Q: What does r²SCAN give for Pd3AuSn2 in P-3m1?
A: The energy above the ground-state hull is 46 meV/atom, the cohesive energy of the solid is 4.09 eV per atom, the density of states at the Fermi level is 0.38 per eV per atom, the bare Sommerfeld coefficient is 5.40 mJ/(mol K²), the mass density is 12.04 g/cm³ and the heat of formation with spin-orbit effects included is -0.380 eV per atom.

Task: estimate the r²SCAN result for AuLaO3 in Pbcm, #57.
Answer: entropy of lattice vibrations at 50 K 11.0 J/(mol K), entropy of lattice vibrations at 100 K 36.0 J/(mol K), entropy of lattice vibrations at 200 K 82.0 J/(mol K), entropy of lattice vibrations at 298 K 119.0 J/(mol K), entropy of lattice vibrations at 600 K 196.5 J/(mol K) and entropy of lattice vibrations at 1000 K 257.5 J/(mol K)

Q: What does r²SCAN give for AgPd2RhSc4 in R-3m, #166?
A: The energy above the ground-state hull is 8 meV/atom, the cohesive energy of the solid is 4.86 eV per atom, the density of states at the Fermi level is 0.54 per eV per atom, the bare Sommerfeld coefficient is 10.16 mJ/(mol K²) and the mass density is 6.94 g/cm³.

Q: What does PET-OMAD-S (machine-learned potential) give for Zr2N in R-3m, #166?
A: The lowest Γ-point phonon frequency excluding acoustic modes (imaginary reported as negative) is 163.9 cm-1, the directionally averaged linear coefficient of thermal expansion (CTE) at room temperature is 4.392 ppm/K, the average Grüneisen parameter at room temperature is 0.845, the molar heat capacity at constant pressure and 300 K is 63.03 J/(mol K) and the S(298.15 K) is 71.25 J/(mol K).

Task: estimate the r2SCAN+U result for U3MnK2O11 in R-3c, #167.
Answer: entropy of lattice vibrations at 50 K 34 J/(mol K), entropy of lattice vibrations at 100 K 117 J/(mol K), entropy of lattice vibrations at 200 K 282 J/(mol K), entropy of lattice vibrations at 298 K 410 J/(mol K), entropy of lattice vibrations at 600 K 675 J/(mol K) and entropy of lattice vibrations at 1000 K 884 J/(mol K)

Task: estimate the r²SCAN result for FeSc6As2 in P-62m, #189.
Answer: energy above the ground-state hull 23 meV/atom, cohesive energy of the solid 4.58 eV per atom, density of states at the Fermi level 0.77 per eV per atom, bare Sommerfeld coefficient 16.38 mJ/(mol K²) and mass density 4.39 g/cm³

Task: estimate the PET-MAD, by thermodynamic integration result for Ta2NbB6 in P6/mmm.
Answer: melting temperature from a universal interatomic potential 2779 K, heat of fusion by a universal potential 460.8 kJ/mol and volume change on melting (universal potential) 12.3 %

Q: What does r²SCAN give for Mg5Ga4Al in P4/mmm?
A: The energy above the ground-state hull is 51 meV/atom, the cohesive energy of the solid is 2.45 eV per atom, the density of states at the Fermi level is 0.34 per eV per atom, the bare Sommerfeld coefficient is 7.9 mJ/(mol K²) and the mass density is 3.84 g/cm³.

Task: estimate the r²SCAN result for GaCo2Dy6 in Immm, #71.
Answer: energy above the ground-state hull 12 meV/atom, density of states at the Fermi level 0.58 per eV per atom, bare Sommerfeld coefficient 12.24 mJ/(mol K²), mass density 8.97 g/cm³ and net magnetisation without the 4f contribution 0.00 μB per formula unit

Task: estimate the PBEsol+DMFT result for Ag4Ru5 in I4/mmm.
Answer: Sommerfeld constant 24.867 mJ/(mol K²)

Task: estimate the PET-OMAD-S (machine-learned potential) result for ordered Ba0.75Sr0.25Si2 in R32, #155.
Answer: directionally averaged linear coefficient of thermal expansion (CTE) at room temperature 10.49 ppm/K, average Grüneisen parameter at room temperature 1.073, molar heat capacity at constant pressure and 300 K 69.12 J/(mol K) and S(298.15 K) 95.04 J/(mol K)

Q: What does r²SCAN give for MgB in R-3m?
A: The lowest Γ-point phonon frequency excluding acoustic modes (imaginary reported as negative) is 205.0 cm-1, the directionally averaged linear coefficient of thermal expansion (CTE) at room temperature is 9.087 ppm/K, the linear thermal expansivity normal to the c-axis at room temperature is 7.120 ppm/K, the linear thermal expansion coefficient parallel to the c axis at room temperature is 13.02 ppm/K, the average Grüneisen parameter at room temperature is 1.082 and the molar heat capacity at constant pressure and 300 K is 35.80 J/(mol K).

Task: estimate the r2SCAN+rVV10 result for AuSr3N in Pm-3m, #221.
Answer: energy above the ground-state hull 96 meV/atom, cohesive energy of the solid 3.54 eV per atom, density of states at the Fermi level 0.49 per eV per atom, bare Sommerfeld coefficient 5.75 mJ/(mol K²), mass density 5.82 g/cm³ and heat of formation with spin-orbit effects included -0.655 eV per atom

Q: What does r2SCAN+rVV10 give for Cs2Te5 in Cmcm, #63?
A: The entropy of lattice vibrations at 50 K is 95.9 J/(mol K), the entropy of lattice vibrations at 100 K is 193.2 J/(mol K), the entropy of lattice vibrations at 200 K is 306.6 J/(mol K), the entropy of lattice vibrations at 298 K is 374.5 J/(mol K), the entropy of lattice vibrations at 600 K is 495.6 J/(mol K) and the entropy of lattice vibrations at 1000 K is 585.2 J/(mol K).

Q: What does r2SCAN+rVV10 give for Ba4AgAsI2 in P2/m?
A: The energy above the ground-state hull is 65 meV/atom, the cohesive energy of the solid is 3.54 eV per atom, the density of states at the Fermi level is 0.47 per eV per atom, the bare Sommerfeld coefficient is 8.96 mJ/(mol K²), the mass density is 4.95 g/cm³ and the heat of formation with spin-orbit effects included is -1.278 eV per atom.

Task: estimate the r²SCAN result for AlInCa3 in Cmcm, #63.
Answer: energy above the ground-state hull 89 meV/atom, cohesive energy of the solid 2.77 eV per atom, density of states at the Fermi level 0.46 per eV per atom, bare Sommerfeld coefficient 5.40 mJ/(mol K²) and mass density 2.89 g/cm³

Task: estimate the r²SCAN result for GaMg14Sb in P-6m2, #187.
Answer: energy above the ground-state hull 68 meV/atom, cohesive energy of the solid 1.88 eV per atom, density of states at the Fermi level 0.35 per eV per atom, bare Sommerfeld coefficient 13.0 mJ/(mol K²), mass density 2.50 g/cm³ and heat of formation with spin-orbit effects included -0.044 eV per atom

Q: What does r²SCAN give for GdGa6 in P4/nbm?
A: The energy above the ground-state hull is 0.0 meV/atom, the cohesive energy of the solid is 3.35 eV per atom, the density of states at the Fermi level is 0.14 per eV per atom, the bare Sommerfeld coefficient is 2.24 mJ/(mol K²) and the mass density is 7.17 g/cm³.

Task: estimate the PBEsol+DMFT result for the Cu3FeZr4(110) surface in P4/mmm, #123 (t_film = 6.8 Å).
Answer: Sommerfeld constant 19.560 mJ/(mol K²)

In the lab, V (Im-3m) shows a linear thermal expansion coefficient of 8.3 10⁻⁶/K (286 to 373 K), a Grüneisen parameter of 1.29 (at normal volume (V/V0 = 1)), a heat capacity of 24.9 J/(mol K) (bcc, 298 K) and a standard entropy of 28.9 J/(mol K) (298.15 K, evaluated compilation).
Task: estimate the PBEsol result for bcc vanadium metal (V) (initial space group R-3m).
Answer: directionally averaged linear coefficient of thermal expansion (CTE) at room temperature 8.061 ppm/K, average Grüneisen parameter at room temperature 1.536, molar heat capacity at constant pressure and 300 K 24.59 J/(mol K) and S(298.15 K) 29.98 J/(mol K)

When ZrGeO4 (I41/a) is measured, the volume is 10.41 Å³/atom (diffraction) and the bulk modulus is 238 GPa.
Q: What does r²SCAN give for ZrGeO4 in I41/a?
A: The mean atomic volume V_at (T = 300 K) is 10.57 Å³ per atom, the density ρ at room temperature is 5.96 g/cm³, the static bulk modulus B_0 is 225 GPa, the inverse compressibility at 0 K is 219 GPa, the inverse compressibility at room temperature is 217 GPa and the C_p(300 K) is 108.0 J/(mol K).

When VP (P63/mmc) is measured, the density is 4.993 g/cm³ (X-ray).
Task: estimate the r²SCAN result for VP (vanadium monophosphide) in Pnma, #62.
Answer: energy above the ground-state hull 39 meV/atom, cohesive energy of the solid 4.91 eV per atom, density of states at the Fermi level 0.36 per eV per atom, bare Sommerfeld coefficient 1.70 mJ/(mol K²) and mass density 5.02 g/cm³

Task: estimate the r²SCAN result for GaV3N in Cmcm, #63.
Answer: entropy of lattice vibrations at 50 K 5.5 J/(mol K), entropy of lattice vibrations at 100 K 25.5 J/(mol K), entropy of lattice vibrations at 200 K 72.5 J/(mol K), entropy of lattice vibrations at 298 K 110.5 J/(mol K), entropy of lattice vibrations at 600 K 188.5 J/(mol K) and entropy of lattice vibrations at 1000 K 250.5 J/(mol K)

Task: estimate the r²SCAN result for Pt-doped Fe3Sn2 (Pt on 6/12 Fe sites) (remark: it fails the test of stability).
Answer: volume change on formation from the elements -4.54 %, energy of formation ΔE_f -0.244 eV/atom and formation energy relative to competing phases 0.19 eV/atom

Q: What does r²SCAN give for SnPdEu in Pnma, #62?
A: The energy above the ground-state hull is 0.0 meV/atom, the cohesive energy of the solid is 4.04 eV per atom, the density of states at the Fermi level is 0.66 per eV per atom, the bare Sommerfeld coefficient is 4.65 mJ/(mol K²), the mass density is 8.81 g/cm³ and the heat of formation with spin-orbit effects included is -0.861 eV per atom.

Q: What does PBEsol+DMFT give for VAl in Cmmm?
A: The Sommerfeld constant is 4.022 mJ/(mol K²).

Q: What does r²SCAN give for ordered Al0.25In0.75P in Cm, #8?
A: The directionally averaged linear coefficient of thermal expansion (CTE) at room temperature is 3.915 ppm/K, the average Grüneisen parameter at room temperature is 0.569, the molar heat capacity at constant pressure and 300 K is 44.30 J/(mol K) and the S(298.15 K) is 58.00 J/(mol K).

Task: estimate the r²SCAN result for In2Lu6O in Fm-3m, #225.
Answer: average Grüneisen parameter at room temperature 1.484, molar heat capacity at constant pressure and 300 K 225.99 J/(mol K) and S(298.15 K) 396.18 J/(mol K)

Q: What does PBEsol+DMFT give for Nb6InBi in Pm-3?
A: The Sommerfeld constant is 39.248 mJ/(mol K²).

Task: estimate the r2SCAN+U result for Fe2Sr2BaO6 in I4/mmm, #139.
Answer: C_V at 50 K 46 J/(mol K), C_V at 100 K 117 J/(mol K), C_V at 200 K 196 J/(mol K), C_V at 298 K 231 J/(mol K), C_V at 600 K 262 J/(mol K) and C_V at 1000 K 270 J/(mol K)

Task: estimate the PBEsol+DMFT result for the Rh6Sc2B(111) surface in Fm-3m, #225 (t_film = 4.6 Å).
Answer: Sommerfeld constant 34.020 mJ/(mol K²)

Q: What does r²SCAN give for monoclinic Co2NiSe4?
A: The energy above the ground-state hull is 53 meV/atom, the cohesive energy of the solid is 3.77 eV per atom, the density of states at the Fermi level is 0.33 per eV per atom, the bare Sommerfeld coefficient is 5.46 mJ/(mol K²) and the mass density is 7.00 g/cm³.